DFT results

| crystal | symmetry | system | theory | remark | result | expt. |
|---|---|---|---|---|---|---|
| Li2AuBr | Fm-3m, #225 | - | PET-MAD-S 1.6 (machine-learned potential) | without LO-TO splitting | top zone-centre optical mode 200 cm⁻¹ | - |
| TmInSnBr6 | P312 | - | r²SCAN+rVV10 | - | VB1–VB2 splitting 1.01 eV | - |
| RbTlNpSe3 | P21/m | - | r²SCAN+rVV10 shifted to the HSE06 gap | - | index of refraction at 8° to the a-axis for a wavelength of 589 nm 2.61; 589 nm index of refraction with vibration direction nearly normal to (001) 3.10; n_b(589 nm) 3.17 | - |
| Ba3SrNb2O9 | P-3m1 | H substituting for O (6-fold site), 1 in 18 | GGA-PBEsol | - | energy of substitution 4.65 eV | - |
| RbNaSn2Br6 | R3, #146 | - | r²SCAN+rVV10 | - | mean atomic volume 35.4 Å³/atom | - |
| VNiSb2 | Pnma, #62 | - | r²SCAN | - | modulus of the nickel nuclear quadrupole coupling e²Qq/h 7.69 MHz; highest nuclear quadrupole resonance frequency of nickel 4.24 MHz | - |
| Ti4NiGe3 | I4/mcm | - | r²SCAN | - | Ni–Ge nearest-neighbor distance 2.44 angstrom; shortest Ge–Ge bond length 2.48 angstrom; Ti–Ge nearest-neighbor distance 2.63 angstrom | - |
| Ni3Te4 | C2/m, #12 | - | r²SCAN | - | mean distance between the Te site and its first-shell neighbors 2.631 angstrom | - |
| Sr2P2O7 | C2/m, #12 | - | r²SCAN | - | mean atomic volume 14.7 Å³/atom | Sr2P2O7 (Pna21): volume = 14.42 Å³/atom (diffraction) |
| AgAl4 | I4/m, #87 | - | r²SCAN | - | Ag 4d orbital occupancy per atom 9.7; barycentre of the filled part of the Ag 4d band referenced to the Fermi energy -6.06 eV; Al 3p orbital occupancy per atom 2.2; barycentre of the filled part of the Al 3p band referenced to the Fermi energy -4.47 eV | - |
| Zr10RhSb5 | I422, #97 | - | r²SCAN | - | calculated band gap E_g 0.00 eV | - |
| ZnFeF5·2H2O | Imma | - | r²SCAN+U | - | mean force-constant self-term for Zn 166 N/m; mean force-constant self-term for Fe 340 N/m; mean force-constant self-term for O 606 N/m; mean force-constant self-term for H 278 N/m; mean force-constant self-term for F 115 N/m | - |